Simulation summary

Q: What does PET-OMAD-S (machine-learned potential) give for GaBAs2 (space group P-4m2)?
A: The mean atomic volume is 17.8 Å3/atom.

Task: estimate the r2SCAN result for FrUNbO6 (space group P41, no. 76).
Answer: bulk modulus 71 GPa

Q: What does r2SCAN+rVV10 give for Be11SiB2C4 (space group Pmmn, no. 59)?
A: The mass density is 2.48 g/cc, the formation energy with respect to competing phases is 44 meV/atom and the cohesive energy per atom is 5.23 eV/atom.

Q: What does anisotropic Eliashberg theory in PBEsol give for TiWC2 (space group R-3m, no. 166)?
A: The Tc (aniso. Eliashberg) is 8.7 K.

Task: estimate the LDA result for NaInSe2 (space group R-3m, no. 166) (cell parameters taken from NaInS2).
Answer: me* 0.30 m_e

Q: What does MACE-MPA-0 (machine-learned potential) give for LiAlSi (space group F-43m) (-1% biaxial strain in the (110) plane)?
A: The lowest zone-center optical phonon frequency (negative if imaginary) is 309.1 1/cm.

Q: What does r2SCAN give for Pt5GaBi (space group P4/mmm, no. 123)?
A: The magnetic moment is 0.00 μB/atom.

Task: estimate the PBEsol result for LaFe3O6 (space group P3m1) (remark: not the ground state; doubtful).
Answer: cell parameter along the c axis 12.14 Å

Q: What does PBE+D3 give for MgZnSSe (space group P3m1) (-0.5% biaxial strain in the (0001) plane)?
A: The calculated band gap is 1.69 eV.

Q: What does the Bethe-Salpeter equation (on r2SCAN's bands) give for BaPb2BrF5 (space group P4/mmm)?
A: The lowest singlet exciton binding energy from the Bethe–Salpeter equation is 0.343 eV, the energy of the first bright exciton relative to the lowest singlet exciton is 0.000 meV, the total oscillator strength f_tot of the first bright exciton is 0.34 per nm³ and the oscillator strength f of the lowest-energy bright exciton, maximized over light polarization is 1.0 per nm³.

Q: What does r2SCAN+rVV10 give for lithium hydroxide chloride (space group Cmcm, no. 63)?
A: The mass density is 1.94 g/cc, the formation energy with respect to competing phases is 7 meV/atom and the cohesive energy per atom is 3.79 eV/atom.

Task: estimate the LDA result for platinum monogermanide (space group P63/mmc, no. 194) (cell parameters taken from PtSn).
Answer: lowest zone-center optical phonon frequency (negative if imaginary) -42.25 1/cm

Task: estimate the r2SCAN result for KPtH2 (space group P4/mmm, no. 123).
Answer: mass density 6.91 g/cc, formation energy with respect to competing phases 116 meV/atom, cohesive energy per atom 3.13 eV/atom and electronic density of states at the Fermi level N(EF) 0.11 per eV per atom

Task: estimate the r2SCAN+U fit to orders, mean field result for Li2CrCl2F2 (space group Fdd2) (transition: Néel).
Answer: Néel temperature in the mean-field approximation from a fit to the energies of magnetic configurations 39 K

Task: estimate the r2SCAN result for scandium tungstate (space group R3, no. 146).
Answer: mass density 4.06 g/cc, formation energy with respect to competing phases 55 meV/atom and cohesive energy per atom 6.62 eV/atom
In the lab, Sc2W3O12 (Pbcn) shows a density of 4.49 g/cm³.

Task: estimate the PBEsol+SOC result for antifluorite Na2Se (space group Fm-3m).
Answer: calculated band gap 1.90 eV

Task: estimate the HSE06 result for Li2SrGeO4 (space group I-42m).
Answer: mean atomic volume 11.7 Å3/atom

Q: What does PBEsol give for spinel MgRh2O4?
A: The mass density is 6.308 g/cc, the nearest-neighbor distance averaged over all atoms is 2.016 Å, the length of lattice vector a is 8.524 Å and the average distance from the Rh site to its 6 nearest neighbors is 2.043 Å.
Experimentally, it has a = 8.53 Å (spinel).

Q: What does PBEsol give for wurtzite zinc sulfide (space group P63mc, no. 186) (uniaxial strain ∥ [0001]: +0.5%)?
A: The mean atomic volume is 19.2 Å3/atom.
Experiment gives unstrained ZnS (P63mc) a volume of 19.81 Å³/atom (diffraction).

Q: What does r2SCAN give for Ru3Rh3Ge8 (space group C2, no. 5)?
A: The mean atomic volume is 15.8 Å3/atom.

Q: What does PBE give for rock-salt zirconium carbide (space group Fm-3m, no. 225) (at a pressure of 2 GPa)?
A: The density of states within about 0.2 eV of the Fermi energy is 0.153 states/eV per atom, the average electron speed at the Fermi level is 5.615 10⁵ m/s, the ħω_p (directional average) is 3.165 eV and the (ρλ)_avg over directions is 31.33 10⁻¹⁶ Ω m².

Task: estimate the PBEsol result for Sc2AlN3 (space group P-3m1, no. 164) (biaxially strained by +1% in the (10-10) plane).
Answer: cell parameter along the c axis 7.560 Å, mass density 4.234 g/cc, nearest-neighbor distance averaged over all atoms 2.147 Å, minimum first-shell coordination distance d_min of Sc 2.206 Å, maximum first-shell bond length around scandium 2.224 Å and out-of-plane strain ε⊥ for the (10-10) orientation -0.518 %

Q: What does Boltzmann equation in PET-MAD, on a structure that the potential relaxed and DFT didn't give for GaAsO3 (space group Pnma, no. 62) (temperature: 300)?
A: The average phonon thermal conductivity at room temperature from Boltzmann transport with an ML potential is 5.45 W/m·K, the largest eigenvalue of the κl tensor at room temperature (MLIP + BTE) is 6.00 W/m·K, the MLIP-BTE phonon thermal conductivity at room temperature, minimised over all directions is 5.01 W/m·K, the lattice thermal conductivity anisotropy ratio κ_max/κ_min at room temperature (BTE, machine-learned potential) is 1.20, the MLIP-BTE average κ_lat at room temperature with no isotope scattering is 5.47 W/m·K and the phonon ⟨Γ/ω⟩ at room temperature (MLIP, BTE) is 2.8 %.

Q: What does r2SCAN give for RbNaSiF6 (space group P42/mmc)?
A: The magnetic moment is 0.00 μB/atom.